compound & space group & system & functional & remark & result & observed \\
\hline
Al$_4$InCu$_3$La$_2$ & No. 115 & - & DFT-r2SCAN & - & nearest neighbours (Cu–Al) 2.43 Å; nearest neighbours (In–Al) 2.69 Å; nearest neighbours (La–Al) 3.27 Å & - \\
K$_2$Rb$_3$IO$_6$ & No. 12 & - & DFT-r2SCAN & - & bulk modulus 40 GPa & - \\
orthorhombic SrSn (001) on a tetragonal RbN$_3$ (100) substrate & - & - & r²SCAN+rVV10 & this method failed a lab check: work of separation & work of separation 0.624 J/m² & - \\
gold (Au) & No. 225 & +1.5% strain applied along the [111] axis & DFT-PBEsol & - & density of states within about 0.2 eV of the Fermi level 0.285 states/eV per atom; mean Fermi velocity 13.36 10⁵ m/s; Drude plasma energy (mean over directions) 8.943 eV; Drude plasma energy (in the basal plane) 8.982 eV; Drude plasma energy (along c) 8.865 eV; resistivity times mean free path, ρλ (mean over directions) 8.355 10⁻¹⁶ Ω m² & unstrained Au (Fm-3m): plasma energy 9.01 eV (unscreened Drude value), plasma energy 9.06 eV (Drude fit to measured dielectric function), plasma energy 9.03 eV (Drude fit by eye to infrared optical constants) \\
CdCu$_2$SiSeS$_3$ & No. 8 & substitutional phosphorus on the silicon site ($\mathrm{P_{Si}}$) & r²SCAN with HSE06 band edges & - & transition level above valence band (+1/0) 1.59 eV; transition level below conduction band (+1/0) 0.49 eV; transition level above valence band (0/-1) 1.68 eV; transition level below conduction band (0/-1) 0.41 eV & - \\
Sc$_3$Ge$_2$ & No. 148 & - & HISS & - & density of states within about 0.4 eV of the Fermi level 0.412 states/eV per atom & - \\
Cd$_2$GeSe$_4$ & No. 121 & under biaxial strain of +0.8% in the (001) plane & DFT-PBEsol & - & lowest optical phonon at the zone centre (negative if imaginary) 51.31 cm⁻¹; mean electronic relative permittivity 7.276; long-wavelength refractive index (mean over directions) 2.697 & - \\
BaLi$_2$AsH & No. 63 & - & DFT-r2SCAN & - & electron mass (along a) 0.30 m_e; electron mass (along b) 0.61 m_e; electron mass (along c) 0.74 m_e & - \\
scheelite-type rubidium metaperiodate & - & substitutional fluorine on the oxygen site ($\mathrm{F_{O}}$) & DD-RSH-CAM & - & transition level above valence band (+1/-1) 4.61 eV; transition level below conduction band (+1/-1) 3.16 eV & - \\
PdPtFeTa & No. 119 & under biaxial strain of -1% in the (001) plane & DFT-PBEsol & - & net magnetic moment 0.47 μB per atom & - \\
lanthanum cobalt manganese oxide (La$_2$CoMnO$_6$) & No. 14 & - & r²SCAN+U & - & mean Bader basin volume (La) 17.3 Å³; mean Bader basin volume (Co) 8.3 Å³; mean Bader basin volume (Mn) 6.6 Å³; mean Bader basin volume (O) 11.5 Å³ & - \\
HgZnS2 & Pna21 & - & TM & doubtful: it includes the strain energy of another functional's geometry & formation energy -0.44 eV per atom & - \\
cubic TaC (100) on an orthorhombic CaSc$_2$O$_4$ (001) substrate & - & - & r²SCAN+rVV10 & this method failed a lab check: work of separation & work of separation 1.61 J/m² & - \\
Fe$_2$Sr$_2$OSe$_2$F$_2$ & No. 139 & chlorine at an interstitial site ($\mathrm{Cl_{i}}$) & DFT-r2SCAN & with one F atom pushed out of its site & volume that one added Cl atom takes up 33.4 Å³ & - \\
SnHgBaS$_4$ & No. 40 & - & r²SCAN+rVV10 and r²SCAN & - & strongest Raman line 340 cm-1; strongest Raman line percent of area 31; strongest Raman line efficiency 1600 ×10⁻⁹ per cm per sr; total Raman efficiency 5100 ×10⁻⁹ per cm per sr; mean electronic permittivity 5.37 & - \\
monoclinic BaTi$_2$O$_5$ (10-1) on a tetragonal AlGaAs$_2$ (100) [zincblende (110)] substrate & - & - & r²SCAN+rVV10 & - & work of separation 1.33 J/m²; shortest distance across 1.81 Å; interface dipole -0.91 eV & - \\
Nb$_{11}$Ti & No. 65 & - & DFT-r2SCAN & - & lattice constant a 4.667 Å; lattice constant b 13.99 Å; lattice constant c 6.594 Å; density 8.251 g/cm³; mean distance to the nearest neighbour 2.839 Å; longest distance from Nb to its first shell of neighbours 2.881 Å & - \\
AlGaSr$_2$Se$_5$ & No. 36 & vacant gallium site ($\mathrm{Va_{Ga}}$) & DFT-HSE06 & further charges may be stable & transition level above valence band (+3/+1) 0.51 eV; transition level below conduction band (+3/+1) 1.75 eV; transition level above valence band (+1/-1) 0.74 eV; transition level below conduction band (+1/-1) 1.53 eV; transition level above valence band (-1/-3) 1.50 eV; transition level below conduction band (-1/-3) 0.77 eV & - \\
cubic TiPtGe (100)/cubic BaZrO$_3$ (100) heterostructure, lattice match 2 & - & - & r²SCAN+rVV10 with HSE06 band edges & - & valence offset (film less substrate) 4.01 eV; conduction offset (film less substrate) 0.833 eV & - \\
haydeeite (Cu$_3$MgO$_6$H$_6$Cl$_2$) & - & - & r²SCAN+rVV10 & - & energy above hull 0.0 meV/atom; cohesive energy 3.90 eV/atom; density 3.39 g/cm³ & - \\
Ba$_2$SeTe & No. 123 & - & DFT-r2SCAN & - & volume 40.5 Å³ per atom & - \\
NiCaSi$_2$ & No. 194 & - & DFT-r2SCAN & - & reflectance (450 nm) 36 %; reflectance (550 nm) 40 %; reflectance (633 nm) 44 %; reflectance (650 nm) 44 % & - \\
C$_2$SO$_4$F$_4$ & No. 14 & - & r²SCAN+rVV10 & - & formation energy -1.44 eV per atom & - \\
silicon(IV) selenide (SiSe$_2$) & No. 14 & native silicon interstitial ($\mathrm{Si_{i}}$) & r²SCAN+rVV10 with HSE06 band edges & - & transition level above valence band (-1/-2) 2.78 eV; transition level below conduction band (-1/-2) 0.31 eV & - \\
Cr$_3$SbO$_6$ & No. 148 & - & r²SCAN+U+rVV10 & - & volume 12.1 Å³ per atom & - \\
PdYSr$_2$O$_6$ & No. 14 & - & DFT-r2SCAN & - & elastic constant (C44) 59.7 GPa; elastic constant (C55) 52.0 GPa; elastic constant (C66) 75.1 GPa; elastic constant (C15) -4.3 GPa; elastic constant (C25) 1.1 GPa; elastic constant (C35) 1.4 GPa & - \\
Ge3STe2 & Cm & - & PET-OMat-S (machine-learned potential) & - & lowest optical phonon at the zone centre (negative if imaginary) 55.74 cm⁻¹ & - \\
In$_2$TlCsBr$_8$ & No. 82 & - & r²SCAN+rVV10 & - & energy above hull 43 meV/atom; cohesive energy 2.86 eV/atom; density 4.48 g/cm³; formation energy with spin-orbit coupling -1.150 eV/atom & - \\
MnCuK$_2$Cl$_6$ & No. 139 & - & r²SCAN+U & - & volume 24.1 Å³ per atom & - \\
Al$_3$Au$_2$IrZrHf$_2$ & No. 38 & - & DFT-PBEsol & - & bulk modulus 159 GPa & - \\
defect chalcopyrite mercury gallium sulfide & No. 82 & at the r²SCAN equilibrium geometry & evGW0 & - & theoretical band gap 3.14 eV & band gap 2.84 eV (300 K, same data interpreted as direct gap, unpolarized, optical measurements) \\
cubic spinel zinc indate & - & - & DFT-r2SCAN & - & formation energy -1.76 eV per atom & - \\